First-principles data

Q: What does DFT (r2SCAN) give for Sc₄NSe₂S (P2/m)?
A: The interband ε2 (0.5 eV) is 37, the interband ε2 (0.75 eV) is 24, the interband ε2 (1 eV) is 15, the interband ε2 (1.25 eV) is 13, the interband ε2 (1.5 eV) is 12 and the interband ε2 (2 eV) is 6.8.

Q: What does r²SCAN with HSE06 band edges give for a F_O center in terbium tantalate (TbTaO₄) (C2/c) (site 8f at 0.16 0.29 0.66, in the growth that favours it most)?
A: The formation energy with Fermi level at valence band top (charge +1) is -3.45 eV, the formation energy with Fermi level at valence band top (charge 0) is 0.94 eV and the formation energy with Fermi level at valence band top (charge -1) is 6.32 eV.

Task: estimate the DFT (r2SCAN) result for Ni₂PdZn₃ (P4/mmm).
Answer: bulk modulus 167 GPa

Q: What does DFT (r2SCAN) give for the 121Sb Mössbauer spectrum of Au₇GaSn₂Sb₂ (I4/mmm)?
A: The isomer shift against InSb (Sb) is -2.61 mm/s, the quadrupole coupling (Sb) is 3.01 mm/s, the field gradient Vzz (Sb) is -6.87 ×10²¹ V/m² and the field gradient's asymmetry (Sb) is 0.00.

Task: estimate the DFT (r2SCAN) result for Ga₄In₂PSb₅ (P3m1) (+2.4% biaxial strain in the (11-20) plane).
Answer: energy relative to the unstrained cell 10.88 meV/atom and mean in-plane stress, positive in tension 2.440 GPa

Task: estimate the DFT (PBEsol) result for InAl₂Ga₂BP₆ (Cm).
Answer: hole mass (harmonic mean over directions) 0.263 m_e and energy of mixing from InGa4BP6 and InAl4BP6 in the Cm structure 0.821 meV/atom

Task: estimate the r²SCAN+rVV10 with HSE06 band edges result for La on Ba's site in BaIn2Se4 (Fddd) (site 8a at 0.12 0.12 0.12) (remark: further charges may be stable).
Answer: unpaired electrons (charge +1) 0.00 and unpaired electrons (charge 0) 1

Task: estimate the r²SCAN+rVV10 result for hexagonal ZrB₂ (101̄1)/cubic Gd₂O₃ (110).
Answer: shortest distance across 1.48 Å and interface dipole 2.65 eV

Task: estimate the r²SCAN+rVV10 result for a CuAu (101) coating on Ta₃N₅ (011) (remark: this method failed its lab check).
Answer: work of separation 1.34 J/m², work of adhesion (at most twice the metal's surface energy) 1.34 J/m² and contact angle 93 degrees

Task: estimate the hybrid DFT (HSE06) result for a Nᵢ center in GaAl₂N₃ (Cc).
Answer: transition level above valence band (+2/+1) 0.38 eV, transition level below conduction band (+2/+1) 4.19 eV, transition level above valence band (+1/0) 2.19 eV, transition level below conduction band (+1/0) 2.37 eV, transition level above valence band (0/-1) 2.90 eV and transition level below conduction band (0/-1) 1.67 eV

Q: What does DFT (r2SCAN) give for Na₂UF₈ (I4/mmm)?
A: The bulk modulus is 28 GPa.

Q: What does DFT (r2SCAN) give for TaRh3 (P63/mmc)?
A: The formation energy is -0.62 eV/atom.

Task: estimate the DFT (r2SCAN) result for ZrTi₃N₃ (R3m) (remark: the magnetic order is undecided).
Answer: net magnetic moment 0.00 μB/atom

Task: estimate the DFT (r2SCAN) result for NbWC (P4/nmm).
Answer: density 12.20 g/cm³, energy above competing phases 60 meV/atom, cohesive energy 7.73 eV/atom and states at Fermi level 0.45 per eV per atom

Q: What does DFT (r2SCAN) give for La2AgIn7 (P4mm)?
A: The width of hyperbolic range is 0.00 eV and the mean interband ε2 from 800 to 2500 nm is 51.

Task: estimate the DFT (r2SCAN) result for Ge_In–Zn_In in bixbyite indium oxide (Ia3̄).
Answer: transition level above valence band (+1/0) 0.19 eV

Task: estimate the DFT (r2SCAN) result for the (010) surface of Mg6SSe5 (C2/m) (5.7 Å film).
Answer: surface electron affinity 4.02 eV

Task: estimate the DFT (r2SCAN) result for KFeZrS₃ (Cmcm).
Answer: states at the Fermi level 0.25 per eV per atom

Task: estimate the DFT (r2SCAN) result for Sr₆MgZn (I4/mmm) (remark: metallic, and in good metals electrons carry most of the heat).
Answer: bulk over shear modulus 1.58, longitudinal sound speed 3.17 km/s, transverse sound speed 1.86 km/s, mean sound speed 2.06 km/s, Debye temperature 173 K and minimum lattice thermal conductivity 0.31 W/(m K)

As measured, GaP (F-43m) has a defect level above the valence band of 1.452 eV (for O, deep donor, 0/+ transition, O on P site) and a defect level below the conduction band of 0.896 eV (for O, deep donor).
Q: What does hybrid DFT (HSE06) give for an O_P center in zinc-blende gallium phosphide?
A: The transition level above valence band (+1/0) is 1.38 eV, the transition level below conduction band (+1/0) is 0.85 eV, the transition level above valence band (0/-1) is 1.48 eV and the transition level below conduction band (0/-1) is 0.76 eV.

Experimentally, NbSbO4 (Pna21) has a volume of 13.47 Å³/atom (diffraction).
Task: estimate the r²SCANh result for stibiocolumbite (NbSbO₄).
Answer: volume 13.5 Å³/atom

Task: estimate the r²SCAN with spin–orbit coupling result for VFe₂Ni₆ (C2/m).
Answer: orbital moments (spins along b, V) -0.011 μB

Task: estimate the r²SCAN with spin–orbit coupling result for electrons in Ca₄Bi₆O₁₃ (Amm2).
Answer: Seebeck coefficient at 300 K (doping 1e+18 per cm³) -542 μV/K, Seebeck coefficient at 300 K (doping 1e+19 per cm³) -343 μV/K, Seebeck coefficient at 300 K (doping 1e+20 per cm³) -145 μV/K and Seebeck coefficient at 300 K (doping 1e+21 per cm³) -23 μV/K

Q: What does r²SCAN with spin–orbit coupling give for K₁₀SrSi₁₂ (I4̄3m)?
A: The valence split off energy is 0.005 eV, the valence spin splitting is 0.00 meV and the conduction spin splitting is 0.00 meV.

Q: What does DFT (r2SCAN) give for YSc₂Mg (Immm)?
A: The mean Bader charge (Y) is 0.90 e and the mean Bader charge (Mg) is -1.20 e.

Task: estimate the r²SCAN+U result for CaMnO₂ (P2₁/m).
Answer: nearest neighbours (Mn–O) 2.15 Å and nearest neighbours (Ca–O) 2.29 Å

Task: estimate the DFT (PBEsol) result for Cr₂TaMoC₄ (Pmm2) (+0.75% uniaxial strain along [010]).
Answer: calculated band gap 0.00 eV

Task: estimate the DFT (r2SCAN) result for Sc8Zr2ZnHg (I4/mmm) (-1% uniaxial strain along [110]).
Answer: volume 23.0 Å³/atom

Q: What does DFT (r2SCAN) give for Ti₃S₄ (P6₃/m)?
A: The net magnetic moment is 0.00 μB/atom.

Q: What does DFT-LDA give for KMoO2F (P3121)?
A: The density is 5.00 g/cm³, the energy above competing phases is 98 meV/atom and the states at Fermi level is 0.43 per eV per atom.

Q: What does hybrid DFT (HSE06) give for KBrCl2 (R-3m) (+3% shear strain between [1-100] and [0001])?
A: The calculated band gap is 3.78 eV.

Task: estimate the DFT (r2SCAN) result for a neutral V_Bi center in BiPdS (P2₁3).
Answer: change of the net moment by a vacancy 0.00 μB